formula & symmetry & case & method & remark & result & lab value \\
\hline
barium manganese selenide (BaMnSe$_3$) & C2/c & - & r²SCAN+rVV10 shifted to the HSE06 gap & - & calculated offset of the absorption onset above the band gap 0.05 eV; direct optical absorption onset E$_{onset}$ at 10 μm⁻¹ 0.98 eV; α$_{direct}$ at λ = 589 nm 48 per μm; theoretical maximum power conversion efficiency of a 0.5 μm thick solar cell from direct absorption 1.0 % & - \\
Mg-Rh-Zn compound MgRh$_3$Zn$_2$ & P$\bar{3}$m1 & - & DFT (r2SCAN) & - & volume per atom 13.7 Å³ per atom & - \\
C10H16O2 & P21 & - & r²SCAN+rVV10 shifted to the HSE06 gap & - & zero-frequency electronic refractive index 1.64; optical permittivity ε$_{opt}$ 2.69; n at 589 nm 1.66; static electronic birefringence 0.086; birefringence (λ = 589 nm) 0.097; V-number 51 & - \\
Se_As at the Ag(110)/GaAs(110) interface & - & 0.73·10¹⁴ at./cm² & DFT (r2SCAN) & an idealized interface; this method failed its lab check on Si and Ge & change in n-type Schottky barrier height (doped − undoped) -0.02 eV & - \\
BaGe$_7$P$_{12}$ & R$\bar{3}$ & free holes & r²SCAN + spin-orbit coupling & The undoped crystal's own electrons and holes change the coefficient by 10 μV/K or more up to 10¹⁸ per cm³ at 900 K, and the second set's often at heavier doping and lower temperature too. Those values hang on the gap, and on giving electrons and holes the same relaxation time. r2SCAN usually makes a gap too narrow. HSE06 gives these bands a gap of 1.62 eV & max. power factor/τ (Seebeck magnitude ≥ 100 μV/K, T = 300 K) 9.9 ×10¹⁰ W/(m K² s) & - \\
magnesium indium telluride (MgIn$_2$Te$_4$) & I$\bar{4}$ & - & r²SCAN+rVV10 and r²SCAN & - & k²_max (thickness-shear mode) 1.1 %; largest thin-film piezoelectric coefficient e$_{31}$,f 0.15 C/m2; energy harvesting figure of merit in the optimum orientation 0.25 GPa & - \\
cesium cadmium iron chloride (CsCdFe$_2$Cl$_8$) & P$\bar{1}$ & - & r²SCAN+U+rVV10 & - & E$_{hull}$ 58 meV/atom; theoretical density 3.31 g/cm^3 & - \\
Cu$_2$ZnGeSe$_2$S$_2$ & Fmm2 & calculated at 600 K & DFT (r2SCAN) & - & a-axis phonon thermal conductivity κ$_{ph}$ 2.9 W/m-K; lattice thermal conductivity κ$_l$ in the b direction 3.2 W/m-K; lattice thermal conductivity along the c axis 2.7 W/m-K & - \\
Nb-Mn compound Nb$_7$Mn$_6$ & R$\bar{3}$m & (10$\bar{1}$1) surface, d$_{slab}$ = 12.6 Å & DFT-PBEsol & doubtful: two programs disagree under PBEsol & magnetization M 0.51 μB/atom & - \\
La2NiP & Cmcm & - & r²SCAN+rVV10 & - & imaginary dielectric function ε$_2$ (interband only) at 0.5 eV 41; imaginary dielectric function ε$_2$ (interband only) at 0.75 eV 25; imaginary dielectric function ε$_2$ (interband only) at 1 eV 21; imaginary dielectric function ε$_2$ (interband only) at 1.25 eV 14; imaginary dielectric function ε$_2$ (interband only) at 1.5 eV 12; imaginary dielectric function ε$_2$ (interband only) at 2 eV 12 & - \\
strontium scandium copper telluride (SrScCuTe$_3$) & Cmcm & (110) surface, d$_{slab}$ = 4.0 Å & DFT (r2SCAN) & - & calculated minimum direct energy gap 1.005 eV & - \\
Sc-Mg-Ru-Pd compound ScMgRuPd & P4mm & - & DFT (r2SCAN) & - & width of the hyperbolic frequency range 0.00 eV; interband ε$_2$ averaged over 800–2500 nm 36 & - \\
SbTaO$_4$ & I4$_1$/a & - & hybrid DFT (HSE06) & - & lowest q = 0 optical phonon frequency ν$_{opt}$ (minus sign if imaginary) -118.2 1/cm & - \\
awaruite (Ni$_3$Fe) & - & Nb replacing Fe, on 1 of 8 sublattice sites & PBEsol+DMFT & - & largest long-lived d-shell local moment in the paramagnetic state 2.618 Bohr magnetons; largest instantaneous d-shell moment m$_{inst}$ 2.807 Bohr magnetons & - \\
Ca$_4$Si$_2$O$_7$F$_2$ & P2$_1$/c & - & DFT (r2SCAN) & - & 1D u$_{rms}$(Ca) at 298 K 0.084 Å; 1D u$_{rms}$(Si) at 298 K 0.069 Å; 1D u$_{rms}$(O) at 298 K 0.102 Å; 1D u$_{rms}$(F) at 298 K 0.096 Å & - \\
NaCaNpBr6 & P-31c & - & r²SCAN+rVV10 shifted to the HSE06 gap & - & ordinary index n$_o$ at 589 nm (E ⊥ c) 1.81; real part of the refractive index for E ∥ c at 589 nm 1.76 & - \\
Cd$_2$Ge$_2$As$_3$P & C2 & - & DFT (r2SCAN) & - & theoretical density 5.29 g/cm^3; decomposition energy (negative if stable) 2 meV/atom & - \\
Ba$_2$Sr$_2$Li$_3$AgAs$_4$ & Imm2 & - & DFT (r2SCAN) & - & directional harmonic mean hole mass ⟨1/m$_h$*⟩⁻¹ 0.430 m0; VRH shear modulus G 32.46 GPa; modulus of elasticity (Hill average) 77.90 GPa; highest Γ-point phonon frequency of the simulation cell 411.1 1/cm; alloy formation enthalpy from the Imm2 parent compounds Ba$_4$Li$_3$AgAs$_4$ and Sr$_4$Li$_3$AgAs$_4$ 8.696 meV/atom; isotropic Poisson ratio (VRH) 0.200 & - \\
iron cobalt phosphide (Fe$_2$Co$_3$P) & P$\bar{3}$m1 & - & DFT (r2SCAN) & - & enthalpy of formation -0.21 eV atom⁻¹ & - \\
ZrGeO$_4$ & P4/nbm & (001)-plane biaxial strain: +2% & AK13 & - & calculated E$_g$ 4.07 eV & - \\
Mg2ZnO3 & Cmc21 & (110) surface, 9.8 Å film & DFT-PBEsol & - & surface EA 3.46 eV & - \\
V5MnFe6 & Cmmm & - & DFT (r2SCAN) & - & site-resolved magnetic moment (Mn) 3.17 Bohr magnetons & - \\
Ba2ZnTeO6 & Fm-3m & - & DFT (r2SCAN) & - & incompressibility 133 GPa & Ba2ZnTeO6 (12-layer polytype, R-3m): bulk modulus = 108 GPa (powder, synchrotron X-ray diffraction in a diamond anvil cell with neon) \\
Cu2HgSnTe4 & Aem2 & - & BLYP & - & enthalpy of formation -0.16 eV atom⁻¹ & - \\